{"compound": "tetragonal NbV4Ir5", "space_group": "No. 123", "method": "r2SCAN", "E_above_hull [meV per atom]": 50, "cohesive energy per atom [eV/atom]": 6.64, "electronic density of states at the Fermi level N(EF) [per eV per atom]": 0.76, "band value of the electronic specific heat coefficient [mJ/(mol K²)]": 18.0, "ρ [g/cc]": 14.76, "DFT+SOC formation energy [eV/atom]": -0.569}
{"compound": "tetragonal Cs2Yb2AsP", "space_group": "No. 99", "method": "r2SCAN+rVV10", "E_above_hull [meV per atom]": 42, "cohesive energy per atom [eV/atom]": 3.13, "electronic density of states at the Fermi level N(EF) [per eV per atom]": 0.35, "band value of the electronic specific heat coefficient [mJ/(mol K²)]": 4.92, "ρ [g/cc]": 5.79, "DFT+SOC formation energy [eV/atom]": -1.002}
{"compound": "tetragonal Nb2CrCo", "space_group": "No. 123", "method": "PBEsol+DMFT", "Sommerfeld coefficient γ [mJ/(mol K²)]": 13.148}
{"compound": "hexagonal Zr5Co19P12", "space_group": "No. 189", "method": "r2SCAN", "E_above_hull [meV per atom]": 0.0, "cohesive energy per atom [eV/atom]": 5.26, "electronic density of states at the Fermi level N(EF) [per eV per atom]": 0.42, "band value of the electronic specific heat coefficient [mJ/(mol K²)]": 35.3, "ρ [g/cc]": 7.55}
{"compound": "rhombohedral SrLa3Pd8", "space_group": "No. 160", "method": "r2SCAN", "E_above_hull [meV per atom]": 36, "cohesive energy per atom [eV/atom]": 4.64, "electronic density of states at the Fermi level N(EF) [per eV per atom]": 0.45, "band value of the electronic specific heat coefficient [mJ/(mol K²)]": 12.7, "ρ [g/cc]": 9.37}
{"compound": "monoclinic chromium(III) phosphide (CrP)", "space_group": "No. 15", "method": "PBEsol+DMFT", "Sommerfeld coefficient γ [mJ/(mol K²)]": 6.150}
{"compound": "rhombohedral Ti3O", "space_group": "No. 167", "system": "on the lattice of Zr3O", "method": "PBEsol+DMFT", "Sommerfeld coefficient γ [mJ/(mol K²)]": 9.016}
{"compound": "monoclinic CuVCl4", "space_group": "No. 10", "method": "r2SCAN+U+rVV10", "E_above_hull [meV per atom]": 3, "electronic density of states at the Fermi level N(EF) [per eV per atom]": 0.57, "band value of the electronic specific heat coefficient [mJ/(mol K²)]": 8.04, "ρ [g/cc]": 3.38}
{"compound": "IrCoZn2", "space_group": "P4/mmm", "method": "PBEsol+DMFT", "Sommerfeld coefficient γ [mJ/(mol K²)]": 24.636}
{"compound": "orthorhombic La3Cu9In2", "space_group": "No. 71", "method": "r2SCAN", "E_above_hull [meV per atom]": 71, "cohesive energy per atom [eV/atom]": 3.88, "electronic density of states at the Fermi level N(EF) [per eV per atom]": 0.55, "band value of the electronic specific heat coefficient [mJ/(mol K²)]": 18.2, "ρ [g/cc]": 7.88}
{"compound": "orthorhombic moly disilicide (MoSi2)", "space_group": "No. 62", "method": "PBEsol+DMFT", "Sommerfeld coefficient γ [mJ/(mol K²)]": 0.738, "experimental value": "MoSi2 (I4/mmm): Sommerfeld coefficient = 0.57 mJ/(mol K²) (low-temperature specific heat)"}
{"compound": "hexagonal Hf6MnSn2", "space_group": "No. 189", "method": "r2SCAN", "E_above_hull [meV per atom]": 5, "cohesive energy per atom [eV/atom]": 5.62, "electronic density of states at the Fermi level N(EF) [per eV per atom]": 0.63, "band value of the electronic specific heat coefficient [mJ/(mol K²)]": 13.41, "ρ [g/cc]": 11.92, "DFT+SOC formation energy [eV/atom]": -0.301}
{"compound": "GaTeSe glass (atomic ratio Ga:Te:Se = 17:77:6)", "method": "r2SCAN+rVV10", "remark": "a learned potential made the glass", "phonon contribution to the entropy at 300 K [k_B per atom]": 5.79, "zero-point energy [meV per atom]": 19.3}
{"compound": "orthorhombic SrAg2Ga6", "space_group": "No. 71", "method": "r2SCAN", "E_above_hull [meV per atom]": 100, "cohesive energy per atom [eV/atom]": 2.90, "electronic density of states at the Fermi level N(EF) [per eV per atom]": 0.32, "band value of the electronic specific heat coefficient [mJ/(mol K²)]": 6.84, "ρ [g/cc]": 6.45}
{"compound": "Zn(OH)F", "space_group": "Pnma", "method": "r2SCAN", "S_vib at 50 K [J/(mol K)]": 4.8, "S_vib at 100 K [J/(mol K)]": 18.4, "S_vib at 200 K [J/(mol K)]": 48.8, "S_vib at 298 K [J/(mol K)]": 74.4, "S_vib at 600 K [J/(mol K)]": 128.8, "S_vib at 1000 K [J/(mol K)]": 173.2}
{"compound": "rhombohedral LaNi2Rh", "space_group": "No. 166", "method": "r2SCAN", "E_above_hull [meV per atom]": 89, "cohesive energy per atom [eV/atom]": 5.02, "electronic density of states at the Fermi level N(EF) [per eV per atom]": 0.56, "band value of the electronic specific heat coefficient [mJ/(mol K²)]": 5.28, "ρ [g/cc]": 8.19}
{"compound": "LaSb3", "space_group": "C2/m", "method": "r2SCAN+rVV10", "E_above_hull [meV per atom]": 61, "cohesive energy per atom [eV/atom]": 3.88, "electronic density of states at the Fermi level N(EF) [per eV per atom]": 0.36, "band value of the electronic specific heat coefficient [mJ/(mol K²)]": 3.40, "ρ [g/cc]": 6.99, "DFT+SOC formation energy [eV/atom]": -0.723}
{"compound": "orthorhombic Ta2NbHfN4", "space_group": "No. 25", "method": "PBEsol+DMFT", "Sommerfeld coefficient γ [mJ/(mol K²)]": 8.832}
{"compound": "La4PtTe3", "space_group": "Cmmm", "method": "r2SCAN+rVV10", "E_above_hull [meV per atom]": 29, "cohesive energy per atom [eV/atom]": 5.48, "electronic density of states at the Fermi level N(EF) [per eV per atom]": 0.65, "band value of the electronic specific heat coefficient [mJ/(mol K²)]": 12.32, "ρ [g/cc]": 7.23, "DFT+SOC formation energy [eV/atom]": -1.653}
{"compound": "orthorhombic lithium manganese(II) phosphate (LiMnPO4)", "space_group": "No. 63", "method": "r2SCAN+U", "heat capacity Cv at 50 K [J/(mol K)]": 13.3, "heat capacity Cv at 100 K [J/(mol K)]": 46.2, "heat capacity Cv at 200 K [J/(mol K)]": 93.1, "heat capacity Cv at 298 K [J/(mol K)]": 119.7, "heat capacity Cv at 600 K [J/(mol K)]": 154.0, "heat capacity Cv at 1000 K [J/(mol K)]": 165.9}
{"compound": "Bi3ScS6", "space_group": "P21/m", "method": "r2SCAN+rVV10", "S_vib at 50 K [J/(mol K)]": 56, "S_vib at 100 K [J/(mol K)]": 137, "S_vib at 200 K [J/(mol K)]": 268, "S_vib at 298 K [J/(mol K)]": 358, "S_vib at 600 K [J/(mol K)]": 527, "S_vib at 1000 K [J/(mol K)]": 653}
{"compound": "cubic MnGa4", "space_group": "No. 229", "method": "PBEsol+DMFT at 600 K with a fixed double counting, paramagnetic", "band gap of the paramagnetic state from DMFT [eV]": 0.0, "DMFT quasiparticle mass enhancement m*/mb": 1.76, "Sommerfeld coefficient γ per formula unit from DMFT [mJ/(mol K²)]": 19.6, "instantaneous local moment (DFT+DMFT) [μ_B]": 2.019, "DMFT local moment m_loc on long timescales [μ_B]": 0.70, "experimental value": "band gap = 0 eV (a metal, no gap), Sommerfeld coefficient = 9.15 mJ/(mol K²) (at low temperatures, by relaxation calorimetry, on several crystals glued together)"}
{"compound": "HfZn2Ge2", "space_group": "Cmcm", "method": "r2SCAN", "E_above_hull [meV per atom]": 27, "cohesive energy per atom [eV/atom]": 3.67, "electronic density of states at the Fermi level N(EF) [per eV per atom]": 0.26, "band value of the electronic specific heat coefficient [mJ/(mol K²)]": 3.10, "ρ [g/cc]": 9.25, "DFT+SOC formation energy [eV/atom]": -0.260}
{"compound": "hexagonal LaCu3Au2", "space_group": "No. 191", "method": "r2SCAN", "E_above_hull [meV per atom]": 84, "cohesive energy per atom [eV/atom]": 4.10, "electronic density of states at the Fermi level N(EF) [per eV per atom]": 0.50, "band value of the electronic specific heat coefficient [mJ/(mol K²)]": 7.08, "ρ [g/cc]": 11.19, "DFT+SOC formation energy [eV/atom]": -0.375}
{"compound": "B2 VRu", "space_group": "Pm-3m", "method": "PBEsol+DMFT", "Sommerfeld coefficient γ [mJ/(mol K²)]": 9.654}
{"compound": "tetragonal dysprosium chromate(V) (DyCrO4)", "space_group": "No. 98", "method": "r2SCAN+U", "S_vib at 50 K [J/(mol K)]": 7.8, "S_vib at 100 K [J/(mol K)]": 31.8, "S_vib at 200 K [J/(mol K)]": 82.2, "S_vib at 298 K [J/(mol K)]": 123.6, "S_vib at 600 K [J/(mol K)]": 211.8, "S_vib at 1000 K [J/(mol K)]": 283.8}
{"compound": "Co4Al3Ge", "space_group": "Pmmm", "system": "-3% uniaxial strain along [001]", "method": "PBEsol+DMFT", "Sommerfeld coefficient γ [mJ/(mol K²)]": 13.832}
{"compound": "Zr3Cu4Si4", "space_group": "Immm", "method": "r2SCAN", "heat capacity Cv at 50 K [J/(mol K)]": 52, "heat capacity Cv at 100 K [J/(mol K)]": 139, "heat capacity Cv at 200 K [J/(mol K)]": 220, "heat capacity Cv at 298 K [J/(mol K)]": 246, "heat capacity Cv at 600 K [J/(mol K)]": 267, "heat capacity Cv at 1000 K [J/(mol K)]": 272}
{"compound": "orthorhombic CuCo2Sn2", "space_group": "No. 51", "method": "PBEsol+DMFT", "Sommerfeld coefficient γ [mJ/(mol K²)]": 13.755}
{"compound": "monoclinic La7Ir4Pd", "space_group": "No. 8", "method": "r2SCAN", "E_above_hull [meV per atom]": 29, "cohesive energy per atom [eV/atom]": 5.75, "electronic density of states at the Fermi level N(EF) [per eV per atom]": 0.63, "band value of the electronic specific heat coefficient [mJ/(mol K²)]": 17.8, "ρ [g/cc]": 9.02, "DFT+SOC formation energy [eV/atom]": -0.709}
{"compound": "tetragonal Ca3SnTe4", "space_group": "No. 123", "method": "r2SCAN+rVV10", "S_vib at 50 K [J/(mol K)]": 56.0, "S_vib at 100 K [J/(mol K)]": 146.4, "S_vib at 200 K [J/(mol K)]": 267.2, "S_vib at 298 K [J/(mol K)]": 344.0, "S_vib at 600 K [J/(mol K)]": 480.8, "S_vib at 1000 K [J/(mol K)]": 582.4}
{"compound": "tetragonal SrPdGeSi2", "space_group": "No. 107", "method": "r2SCAN", "E_above_hull [meV per atom]": 27, "cohesive energy per atom [eV/atom]": 4.35, "electronic density of states at the Fermi level N(EF) [per eV per atom]": 0.32, "band value of the electronic specific heat coefficient [mJ/(mol K²)]": 3.75, "ρ [g/cc]": 5.55}